Within HSE, CTe$_{2}$ (P4$_{2}$/mnm) (at 2 GPa) is found to have a theoretical electronic band gap of 0.42 eV.
the (100) Ag$_{4}$Cu$_{3}$ surface (I4mm) (5.6 Å film) was studied in HSE, where its theoretical electronic band gap equals 0.00 eV.
Within RS-DDH, LaTe$_{2}$ (C2/m) (+1.5% uniaxial strain along [100], other dimensions held) is found to have a theoretical electronic band gap of 0.91 eV.
Within HSE, Am2AuP2O (C2/m) is found to have a theoretical electronic band gap of 0.00 eV.
Within HISS, Nb$_{3}$TiCN$_{2}$ (Imm2) is found to have a theoretical electronic band gap of 0.00 eV.
Within optB86b-vdW, jacobsite (MnFe$_{2}$O$_{4}$) is found to have a theoretical electronic band gap of 0.00 eV. Experimentally, MnFe2O4 (Fd-3m) has an optical gap of 1.5 eV (nanostructure, 6 nm, diffuse reflectance).
Within HSE, CuSe$_{2}$ (P6$_{3}$/mmc) is found to have a theoretical electronic band gap of 0.00 eV. In the lab, CuSe2 (phase not stated) shows a band gap of 0 eV (a metal, no gap).
CaMgTe$_{2}$ (P$\bar{4}$m2) was studied in GW (G₀W₀@r2SCAN), where its theoretical electronic band gap equals 3.94 eV.
Within HSE, CsBa$_{2}$Ta$_{3}$O$_{10}$ (P4/mmm) is found to have a theoretical electronic band gap of 3.41 eV.
PbO2 (Fm-3m) was studied in PBEsol+D3(BJ), where its theoretical electronic band gap equals 0.00 eV. In experiments on PbO2 (β, P42/mnm), the optical gap is 1.7 eV.
Within HSE, the (110) surface of Nb5W4Mo (P4/mmm) (9.1 Å film) is found to have a theoretical electronic band gap of 0.00 eV.
Within r²SCAN, HfZrCo (Fmmm) is found to have a theoretical electronic band gap of 0.00 eV.